Compound  Space group  System  Theory  Remark  Bulk modulus B [GPa]  expt.
fcc metallic rhodium  -  at 20 gigapascals  PET-OMAD-S (machine-learned potential)  -  400  Rh (Fm-3m) at ambient pressure: bulk modulus = 270.4 GPa (300 K)
CsAgPdTe2  P2/m, monoclinic  -  r²SCAN  -  24  -
CuIr  P4/mmm, tetragonal  -  PET-OMAD-S (machine-learned potential)  -  234  -
MnFeB  P4/mbm, tetragonal  -  r²SCAN  -  171  -
ordered Ga0.5Al0.5N  R-3m, rhombohedral  (11-20) biaxial strain, ε = -1%  PBEsol  -  266  -
scheelite strontium tungsten oxide  I41/a, tetragonal  -  PET-OMAD-S (machine-learned potential)  -  70  bulk modulus = 63 GPa (scheelite, powder, ADXRD in diamond-anvil cell)
InAl2N3  P3m1  -  PBEsol  -  173  -
AuInS2  R-3m, rhombohedral  -  r2SCAN+rVV10  -  72  -
LuCuZnAs2  P3m1, trigonal  -  r²SCAN  -  90  -
Pt5GaP  P4/mmm, tetragonal  -  PBEsol  -  247  -
NaLaGe  P-62m, hexagonal  -  r²SCAN  -  47  -
MgZnSe2  P3m1  -  PBEsol  -  55  -
Nb2Ni11Ga7  P-3m1  -  r²SCAN  -  188  -
GdZnSi  I41md, tetragonal  -  r²SCAN  -  91  -
MoZnB  Cmcm  -  r²SCAN  -  188  -
L12 Pd3Ti  -  -  PET-OMAD-S (machine-learned potential)  -  189  -
BaAlPa2N5  Immm, orthorhombic  -  r²SCAN  -  180  -
ordered InSb0.75As0.25  P-43m, cubic  -  PET-OMAD-S (machine-learned potential)  -  43  -
CuAu-ordered GaAlAs2  P-4m2  -2.4% uniaxial strain along [001]  PBEsol  -  73  -
NaCl-type lutetium mononitride  -  -  PBEsol  -  185  -
GdOs2B2  Fddd, orthorhombic  -  r²SCAN  -  209  -
Tb3NiAl5  P-62m, hexagonal  -  r²SCAN  -  87  -
Y2AsPO8  I-4m2, tetragonal  -  PBEsol  -  141  -
ScB3C  Cmmm  -  r²SCAN  -  168  -
ordered Mg0.5Zn0.5O  R3m, rhombohedral  (0001) biaxial strain, ε = +1.5%  PBEsol  -  122  -
Cs2In3  I4/mmm, tetragonal  -  r2SCAN+rVV10  -  20  -
TiMoC  P3m1, trigonal  -  r²SCAN  doubtful: the cell is unstable against strain in DFT  232  -
α′-Ag3In  -  at 5 gigapascals  PBEsol  -  132  -
MgCu2  P6/mmm, hexagonal  -  r²SCAN  -  93  MgCu2 (Fd-3m): bulk modulus = 87.99 GPa (298 K, adiabatic)
PdAuSnSb  P3m1, trigonal  -  PET-MAD-S 1.6 (machine-learned potential)  -  76  -
tantalum diarsenide (TaAs2)  I4/mmm, tetragonal  -  PBEsol  -  160  -
alpha-zirconium  P63/mmc, hexagonal  -  PBEsol  -  99  bulk modulus = 91 GPa (polycrystal, crystal bar)